Technetium's ionization potential is 7.12 eV.

For ruthenium, the ionization potential is 7.36 eV.

What is the ionization potential of rhodium? It is 7.46 eV.

For palladium, the ionization potential is 8.34 eV.

The ionization potential of the silver atom is 7.58 eV.

What is the ionization potential of cadmium? It is 8.99 eV.